Simulation summary

## SiCP2 [Pmn21]
HSE06+D3(BJ) results
remark: doubtful: it includes the strain energy of another functional's geometry
formation enthalpy: 0.38 eV per atom

## GaAl2N3 [Immm]
r²SCAN results
formation enthalpy: -1.06 eV per atom

## TaNi [P2_1/m]
r²SCAN results
formation enthalpy: -0.16 eV per atom

## AgGa2S3I [Cm]
MACE-MPA-0+D3(BJ) (machine-learned potential) results
formation enthalpy: -0.65 eV per atom

## YFeSc2O6 [Ibca]
r2SCAN+U results
formation enthalpy: -3.33 eV per atom

## rock-salt NbN
revPBE+D3 results
formation enthalpy: -1.07 eV per atom
expt.: NbN (phase not stated): formation enthalpy -237.7 kJ/mol, or -1.232 eV/atom (298 K)

## Ti4Nb3Al9 [P4/mmm]
r²SCAN results
formation enthalpy: -0.40 eV per atom

## Sr2PbNiO5 [Cmc21]
r2SCAN+U results
formation enthalpy: -2.01 eV per atom

## MgTiTa [P4/nmm]
r²SCAN results
formation enthalpy: 0.07 eV per atom

## TbBr [R-3m], no spin
r2SCAN+D4 results
formation enthalpy: -1.39 eV per atom

## UHf3C4 [R-3m]
r²SCAN results
formation enthalpy: -0.87 eV per atom

## Ti2TaIr [P42/mmc]
GGA-PBEsol results
formation enthalpy: -0.56 eV per atom

## Zr36Au17BC18 [P-6m2]
r²SCAN results
formation enthalpy: -0.73 eV per atom

## FrY(SeO4)2 [P-3]
r²SCAN results
formation enthalpy: -1.69 eV per atom

## Hf5O9F2 [P2_1]
r²SCAN results
formation enthalpy: -3.78 eV per atom

## YPd6Sb [P4/mmm]
r²SCAN results
formation enthalpy: -0.62 eV per atom

## LuNbAl4 [F-43m]
GGA-PBEsol results
formation enthalpy: -0.39 eV per atom

## TiWS3Se [P3m1]
r2SCAN+D3(BJ) results
formation enthalpy: -1.11 eV per atom

## K2Cr2O7 [C2/c]
r²SCAN results
formation enthalpy: -2.03 eV per atom
expt.: K2Cr2O7 (P-1): formation enthalpy -2061.5 kJ/mol (298.15 K)

## SiF4 [I-43m]
r²SCAN results
formation enthalpy: -3.38 eV per atom

## zinc-blende AlAs [F-43m]
B3LYP results
formation enthalpy: -0.80 eV per atom
expt.: formation enthalpy -120 kJ/mol (298 K, thermochemical tables)

## PbCl2-type ThS2 [Pnma]
rev-vdW-DF2 results
formation enthalpy: -2.13 eV per atom
expt.: formation enthalpy -626.3 kJ/mol (298 K)

## Ti3ZnIn [C2/m]
r²SCAN results
formation enthalpy: -0.17 eV per atom

## AgInGa4Te4Se4 [P-42m]
GGA-PBEsol results
formation enthalpy: -0.35 eV per atom

## K3CePu3Se8 [R-3m]
r2SCAN+rVV10 results
formation enthalpy: -1.83 eV per atom

## SrO [P6_3/mmc], started as wurtzite
RPA@r2SCAN results
formation enthalpy: -2.94 eV per atom
expt.: SrO (Fm-3m): formation enthalpy -141.1 kcal/mol (298 K)

## CsCu4P3 [R-3m]
HSE results
formation enthalpy: -0.04 eV per atom

## Sc6Co2Bi [Immm]
r²SCAN results
formation enthalpy: -0.31 eV per atom

## LiGa(BO3)(OH)·H2O [Cc]
r2SCAN+rVV10 results
formation enthalpy: -1.86 eV per atom

## YCu5In7 [Imm2]
r²SCAN results
formation enthalpy: -0.14 eV per atom

## zinc-blende CdTe [F-43m]
r2SCANh results
formation enthalpy: -0.62 eV per atom
expt.: formation enthalpy -100 kJ/mol (zincblende)

## LaAl [Cmcm]
r²SCAN results
formation enthalpy: -0.47 eV per atom